Computed values

compound, symmetry, case, method, remark, result, observed
erbium monosilicide, "Cmcm, orthorhombic", -, r2SCAN+D3, -, lattice constant a 4.199 Å; lattice constant b 10.352 Å; lattice constant c 3.778 Å, "a = 4.19, b = 10.35, c = 3.78 Å (diffraction, on the paper's own axes)"
FePt5, C2/m, "Ni substituting for Pt (site 2 of 3), 1 in 40", r2SCAN, doubtful, lattice constant a 11.99 Å; lattice constant b 2.757 Å; lattice constant c 5.538 Å; mean distance from the doped site to its 12 nearest neighbours 2.732 Å; change in volume per atom -0.524 %, -